{"compound": "CaLa2Cu2O6", "space_group": "I4/mmm", "method": "r2SCAN", "ratio of bulk to shear moduli (K/G)": 1.98, "longitudinal sound velocity [km s⁻¹]": 6.22, "transverse speed of sound [km s⁻¹]": 3.42, "average sound velocity [km s⁻¹]": 3.81, "Debye temperature T_D [K]": 486, "glass limit of κ_lat [W/mK]": 1.3}
{"compound": "La4BiAs2", "space_group": "Cmcm", "method": "r2SCAN+rVV10", "remark": "metallic, and in good metals electrons carry most of the heat", "ratio of bulk to shear moduli (K/G)": 2.23, "longitudinal sound velocity [km s⁻¹]": 3.73, "transverse speed of sound [km s⁻¹]": 1.97, "average sound velocity [km s⁻¹]": 2.21, "Debye temperature T_D [K]": 205, "glass limit of κ_lat [W/mK]": 0.42}
{"compound": "Co2FeF6", "space_group": "C2/m", "method": "r2SCAN+U", "ratio of bulk to shear moduli (K/G)": 3.27, "longitudinal sound velocity [km s⁻¹]": 5.58, "transverse speed of sound [km s⁻¹]": 2.60, "average sound velocity [km s⁻¹]": 2.93, "Debye temperature T_D [K]": 384, "glass limit of κ_lat [W/mK]": 1.2}
{"compound": "Zr6CoPt2", "space_group": "Amm2", "method": "r2SCAN", "remark": "metallic, and in good metals electrons carry most of the heat", "ratio of bulk to shear moduli (K/G)": 4.13, "longitudinal sound velocity [km s⁻¹]": 4.34, "transverse speed of sound [km s⁻¹]": 1.86, "average sound velocity [km s⁻¹]": 2.10, "Debye temperature T_D [K]": 231, "glass limit of κ_lat [W/mK]": 0.61}
{"compound": "Cu2MgF6", "space_group": "Pnnm", "method": "r2SCAN", "ratio of bulk to shear moduli (K/G)": 1.92, "longitudinal sound velocity [km s⁻¹]": 4.90, "transverse speed of sound [km s⁻¹]": 2.71, "average sound velocity [km s⁻¹]": 3.02, "Debye temperature T_D [K]": 395, "glass limit of κ_lat [W/mK]": 1.1}
{"compound": "C4H6S4", "space_group": "P21/c", "method": "r2SCAN+rVV10", "ratio of bulk to shear moduli (K/G)": 2.05, "longitudinal sound velocity [km s⁻¹]": 3.52, "transverse speed of sound [km s⁻¹]": 1.91, "average sound velocity [km s⁻¹]": 2.14, "Debye temperature T_D [K]": 274, "glass limit of κ_lat [W/mK]": 0.76}
{"compound": "TiWN2", "space_group": "P4/mmm", "method": "r2SCAN", "remark": "metallic, and in good metals electrons carry most of the heat", "ratio of bulk to shear moduli (K/G)": 2.67, "longitudinal sound velocity [km s⁻¹]": 6.83, "transverse speed of sound [km s⁻¹]": 3.41, "average sound velocity [km s⁻¹]": 3.83, "Debye temperature T_D [K]": 532, "glass limit of κ_lat [W/mK]": 1.7}
{"compound": "In2Ti3S8", "space_group": "C2/m", "method": "r2SCAN", "ratio of bulk to shear moduli (K/G)": 2.52, "longitudinal sound velocity [km s⁻¹]": 5.28, "transverse speed of sound [km s⁻¹]": 2.69, "average sound velocity [km s⁻¹]": 3.01, "Debye temperature T_D [K]": 323, "glass limit of κ_lat [W/mK]": 0.77}
{"compound": "Fe2Ru4GaAl", "space_group": "P4/mmm", "method": "r2SCAN", "remark": "metallic, and in good metals electrons carry most of the heat", "ratio of bulk to shear moduli (K/G)": 1.87, "longitudinal sound velocity [km s⁻¹]": 6.43, "transverse speed of sound [km s⁻¹]": 3.59, "average sound velocity [km s⁻¹]": 4.00, "Debye temperature T_D [K]": 505, "glass limit of κ_lat [W/mK]": 1.4}
{"compound": "Ti3PN", "space_group": "Cmcm", "method": "r2SCAN", "remark": "metallic, and in good metals electrons carry most of the heat", "ratio of bulk to shear moduli (K/G)": 1.62, "longitudinal sound velocity [km s⁻¹]": 8.59, "transverse speed of sound [km s⁻¹]": 5.00, "average sound velocity [km s⁻¹]": 5.54, "Debye temperature T_D [K]": 710, "glass limit of κ_lat [W/mK]": 1.9}
{"compound": "Al2SbAs", "space_group": "I-42d", "method": "r2SCAN+rVV10", "ratio of bulk to shear moduli (K/G)": 1.76, "longitudinal sound velocity [km s⁻¹]": 5.38, "transverse speed of sound [km s⁻¹]": 3.06, "average sound velocity [km s⁻¹]": 3.40, "Debye temperature T_D [K]": 343, "glass limit of κ_lat [W/mK]": 0.73}
{"compound": "TcO2F3", "space_group": "P-1", "method": "r2SCAN+rVV10", "ratio of bulk to shear moduli (K/G)": 2.35, "longitudinal sound velocity [km s⁻¹]": 2.66, "transverse speed of sound [km s⁻¹]": 1.39, "average sound velocity [km s⁻¹]": 1.55, "Debye temperature T_D [K]": 192, "glass limit of κ_lat [W/mK]": 0.52}
{"compound": "TaO2Cl", "space_group": "Cmcm", "method": "r2SCAN+rVV10", "ratio of bulk to shear moduli (K/G)": 1.56, "longitudinal sound velocity [km s⁻¹]": 4.37, "transverse speed of sound [km s⁻¹]": 2.57, "average sound velocity [km s⁻¹]": 2.85, "Debye temperature T_D [K]": 338, "glass limit of κ_lat [W/mK]": 0.84}
{"compound": "YMo16O44", "space_group": "P1", "method": "r2SCAN+U", "ratio of bulk to shear moduli (K/G)": 1.29, "longitudinal sound velocity [km s⁻¹]": 4.20, "transverse speed of sound [km s⁻¹]": 2.59, "average sound velocity [km s⁻¹]": 2.86, "Debye temperature T_D [K]": 340, "glass limit of κ_lat [W/mK]": 0.83}
{"compound": "Ba2MgIn2", "space_group": "C2/m", "method": "r2SCAN", "remark": "metallic, and in good metals electrons carry most of the heat", "ratio of bulk to shear moduli (K/G)": 1.81, "longitudinal sound velocity [km s⁻¹]": 3.04, "transverse speed of sound [km s⁻¹]": 1.71, "average sound velocity [km s⁻¹]": 1.91, "Debye temperature T_D [K]": 171, "glass limit of κ_lat [W/mK]": 0.33}
{"compound": "Tb3Tl5", "space_group": "Cmcm", "method": "r2SCAN", "remark": "metallic, and in good metals electrons carry most of the heat", "ratio of bulk to shear moduli (K/G)": 2.52, "longitudinal sound velocity [km s⁻¹]": 2.85, "transverse speed of sound [km s⁻¹]": 1.45, "average sound velocity [km s⁻¹]": 1.62, "Debye temperature T_D [K]": 162, "glass limit of κ_lat [W/mK]": 0.36}
{"compound": "WPt3Zn2", "space_group": "P4/mmm", "method": "r2SCAN", "remark": "metallic, and in good metals electrons carry most of the heat", "ratio of bulk to shear moduli (K/G)": 2.38, "longitudinal sound velocity [km s⁻¹]": 4.49, "transverse speed of sound [km s⁻¹]": 2.33, "average sound velocity [km s⁻¹]": 2.61, "Debye temperature T_D [K]": 318, "glass limit of κ_lat [W/mK]": 0.85}
{"compound": "La8RuAl2", "space_group": "C2/m", "method": "r2SCAN", "remark": "metallic, and in good metals electrons carry most of the heat", "ratio of bulk to shear moduli (K/G)": 2.39, "longitudinal sound velocity [km s⁻¹]": 3.22, "transverse speed of sound [km s⁻¹]": 1.67, "average sound velocity [km s⁻¹]": 1.86, "Debye temperature T_D [K]": 178, "glass limit of κ_lat [W/mK]": 0.37}
{"compound": "Co3Ni4", "space_group": "I4/mmm", "method": "r2SCAN", "remark": "metallic, and in good metals electrons carry most of the heat", "ratio of bulk to shear moduli (K/G)": 2.14, "longitudinal sound velocity [km s⁻¹]": 6.25, "transverse speed of sound [km s⁻¹]": 3.35, "average sound velocity [km s⁻¹]": 3.74, "Debye temperature T_D [K]": 507, "glass limit of κ_lat [W/mK]": 1.5}
{"compound": "Zr3TaCo8", "space_group": "R3m", "method": "r2SCAN", "remark": "metallic, and in good metals electrons carry most of the heat", "ratio of bulk to shear moduli (K/G)": 2.33, "longitudinal sound velocity [km s⁻¹]": 5.51, "transverse speed of sound [km s⁻¹]": 2.88, "average sound velocity [km s⁻¹]": 3.22, "Debye temperature T_D [K]": 401, "glass limit of κ_lat [W/mK]": 1.1}
{"compound": "TlI", "space_group": "Cmcm", "method": "r2SCAN+rVV10", "ratio of bulk to shear moduli (K/G)": 2.23, "longitudinal sound velocity [km s⁻¹]": 2.05, "transverse speed of sound [km s⁻¹]": 1.08, "average sound velocity [km s⁻¹]": 1.21, "Debye temperature T_D [K]": 107, "glass limit of κ_lat [W/mK]": 0.21, "measured": "Debye temperature 103 K (polycrystal, calorimetric, specific heat at 1.7-20 K)"}
{"compound": "La3AlTe6", "space_group": "Cmc21", "method": "r2SCAN+rVV10", "ratio of bulk to shear moduli (K/G)": 2.27, "longitudinal sound velocity [km s⁻¹]": 3.38, "transverse speed of sound [km s⁻¹]": 1.78, "average sound velocity [km s⁻¹]": 1.99, "Debye temperature T_D [K]": 180, "glass limit of κ_lat [W/mK]": 0.36}
{"compound": "Pd3AuBi2Sb6", "space_group": "R-3", "method": "r2SCAN", "remark": "metallic, and in good metals electrons carry most of the heat", "ratio of bulk to shear moduli (K/G)": 2.60, "longitudinal sound velocity [km s⁻¹]": 3.75, "transverse speed of sound [km s⁻¹]": 1.89, "average sound velocity [km s⁻¹]": 2.12, "Debye temperature T_D [K]": 218, "glass limit of κ_lat [W/mK]": 0.50}
{"compound": "CuNi2Te4", "space_group": "Fd-3m", "method": "r2SCAN", "remark": "metallic, and in good metals electrons carry most of the heat", "ratio of bulk to shear moduli (K/G)": 2.78, "longitudinal sound velocity [km s⁻¹]": 3.89, "transverse speed of sound [km s⁻¹]": 1.92, "average sound velocity [km s⁻¹]": 2.15, "Debye temperature T_D [K]": 227, "glass limit of κ_lat [W/mK]": 0.54}